Calculated properties

r2SCAN and HSE06 predicts that GdCu2O4 (space group C2/c) has an electronic permittivity of 5.89, an ionic permittivity of 6.61, a refractive index of 2.43, a birefringence of 0.546, a reflectance below the gap of 0.173 and an electronic polarisability of 11.5 Å³ per formula unit.
HSE06 gives AgMnInTe3 (space group Cm) an electronic permittivity of 7.56, a refractive index of 2.75, a birefringence of 0.027, a reflectance below the gap of 0.218 and an electronic polarisability of 32.0 Å³ per formula unit.
HSE06 gives Ru2HfSi (space group No. 225) an electronic permittivity of 20.5, a refractive index of 4.53, a birefringence of 0.000, a reflectance below the gap of 0.407 and an electronic polarisability of 12.0 Å³ per formula unit.
HSE06 gives BaBi2Ga2O7 (space group C2) an electronic permittivity of 3.53, a refractive index of 1.88, a birefringence of 0.159, a reflectance below the gap of 0.093 and an electronic polarisability of 23.4 Å³ per formula unit.
HSE06 gives MgZn2BeO4 (space group No. 121) an electronic permittivity of 3.30, a refractive index of 1.82, a birefringence of 0.007, a reflectance below the gap of 0.084 and an electronic polarisability of 8.57 Å³ per formula unit.
HSE06 gives BaSrAs2 (space group No. 189) an electronic permittivity of 7.29, a refractive index of 2.70, a birefringence of 0.630, a reflectance below the gap of 0.211 and an electronic polarisability of 21.5 Å³ per formula unit.
r2SCAN and r2SCAN+rVV10 gives AgZn2InTe4 (space group No. 121) an electronic permittivity of 8.69, an ionic permittivity of 2.51, a refractive index of 2.95, a birefringence of 0.015, a reflectance below the gap of 0.244 and an electronic polarisability of 42.1 Å³ per formula unit.
HSE06 predicts that Sn2OF2 (space group C2/m) has an electronic permittivity of 4.36, a refractive index of 2.09, a birefringence of 0.178, a reflectance below the gap of 0.124 and an electronic polarisability of 11.4 Å³ per formula unit.
r2SCAN and r2SCAN+rVV10 predicts that HSO3F (space group No. 19) has an electronic permittivity of 2.13, an ionic permittivity of 1.38, a refractive index of 1.46, a birefringence of 0.111, a reflectance below the gap of 0.035 and an electronic polarisability of 4.65 Å³ per formula unit.
r2SCAN gives alpha-quartz GeO2 (space group P3121) an electronic permittivity of 2.95, an ionic permittivity of 2.97, a refractive index of 1.72, a birefringence of 0.028, a reflectance below the gap of 0.070 and an electronic polarisability of 3.83 Å³ per formula unit. When it is measured, the refractive index is 1.735 (quartz) and the size of the birefringence is 0.04 (hexagonal). When GeO2 (P42/mnm) is measured, the electronic permittivity is 4.1 (in the basal plane).
HSEsol gives hexagonal ZnS an electronic permittivity of 5.21, a lowest optical vibration at Γ of 72 cm⁻¹ and a highest vibration at Γ, with the longitudinal shift of 354 cm⁻¹. When ZnS (phase not stated) is measured, the electronic permittivity is 5.13 (square of refractive index).
HSE06 gives Sr6YCr(BO3)6 (space group No. 148) an electronic permittivity of 3.03, a refractive index of 1.74, a birefringence of 0.032, a reflectance below the gap of 0.073 and an electronic polarisability of 37.8 Å³ per formula unit.
r2SCAN predicts that delafossite LaCuO2 has an electronic permittivity of 4.57, an ionic permittivity of 7.70, a refractive index of 2.14, a birefringence of 0.138, a reflectance below the gap of 0.131 and an electronic polarisability of 9.39 Å³ per formula unit.
r2SCAN and r2SCAN+rVV10 predicts that SeS (space group C2) has an electronic permittivity of 6.64, an ionic permittivity of 0.15, a refractive index of 2.58, a birefringence of 0.668, a reflectance below the gap of 0.194 and an electronic polarisability of 8.46 Å³ per formula unit.
r2SCAN gives aragonite-type PbCO3 an electronic permittivity of 3.84, an ionic permittivity of 22.9, a refractive index of 1.96, a birefringence of 0.269, a reflectance below the gap of 0.105 and an electronic polarisability of 7.83 Å³ per formula unit. Measurements on it find a refractive index of 2.08 (cerussite, at 589 nm, single listed value) and a size of the birefringence of 0.275 (cerussite, at 589 nm).
HSE06 gives CoMnSc2O6 (space group No. 14) an electronic permittivity of 5.61, a refractive index of 2.37, a birefringence of 0.097, a reflectance below the gap of 0.165 and an electronic polarisability of 14.5 Å³ per formula unit.
HSE06 predicts that Tl2PbZrS4 (space group No. 15) has an electronic permittivity of 8.91, a refractive index of 2.98, a birefringence of 0.084, a reflectance below the gap of 0.248 and an electronic polarisability of 35.2 Å³ per formula unit.
r2SCAN gives La2Mo3O12 (space group No. 113) an electronic permittivity of 3.17, an ionic permittivity of 5.86, a refractive index of 1.78, a birefringence of 0.048, a reflectance below the gap of 0.079 and an electronic polarisability of 32.4 Å³ per formula unit.
HSE06 predicts that SnVO(PO4) (space group No. 2) has an electronic permittivity of 4.19, a refractive index of 2.05, a birefringence of 0.112, a reflectance below the gap of 0.118 and an electronic polarisability of 12.5 Å³ per formula unit.
r2SCAN gives Ca2GeP2 (space group No. 36) an electronic permittivity of 11.1, an ionic permittivity of 8.81, a refractive index of 3.34, a birefringence of 0.265, a reflectance below the gap of 0.291 and an electronic polarisability of 20.7 Å³ per formula unit.
HSE06 gives LaAgMo2O8 (space group I-4) an electronic permittivity of 4.11, a refractive index of 2.03, a birefringence of 0.024, a reflectance below the gap of 0.115 and an electronic polarisability of 20.3 Å³ per formula unit.
r2SCAN gives SrGe(BO3)2 (space group No. 148) an electronic permittivity of 3.05, a lowest optical vibration at Γ of 130 cm⁻¹ and a highest vibration at Γ, with the longitudinal shift of 1406 cm⁻¹.
r2SCAN and r2SCAN+rVV10 gives In2SnTe4 (space group No. 82) an electronic permittivity of 13.9, an ionic permittivity of 16.7, a refractive index of 3.72, a birefringence of 0.669, a reflectance below the gap of 0.333 and an electronic polarisability of 47.9 Å³ per formula unit.
HSE06 predicts that BaSc2(P2O7)2 (space group No. 2) has an electronic permittivity of 2.57, a refractive index of 1.60, a birefringence of 0.022, a reflectance below the gap of 0.054 and an electronic polarisability of 24.9 Å³ per formula unit.